## chromium disulfide in I-42d
PBE results
largest single-site spin moment (m_max): 2.134 μB

## zincblende indium(III) phosphide in F-43m, +1.5% (111) biaxial strain
PBEsol on HSE06 bands+SOC results
isotropic average of the electron mobility at T = 300 K: 3945 cm2/V·s
mean mobility of electrons parallel to the strained plane at T = 300 K: 3987 cm2/V·s
out-of-plane component of the electron mobility μ_n under in-plane strain (300 K): 3863 cm2/V·s
isotropically averaged hole mobility (T = 300 K): 289.8 cm2/V·s
mean in-plane hole mobility at 300 K (plane of strain): 113.7 cm2/V·s
hole mobility μ_h normal to the plane of strain at 300 K: 642.0 cm2/V·s
measured: unstrained InP (F-43m): hole mobility = 150 cm²/(V s) (295 K); unstrained InP (sphalerite, F-43m): electron mobility = 4600 cm²/(V s) (298 K)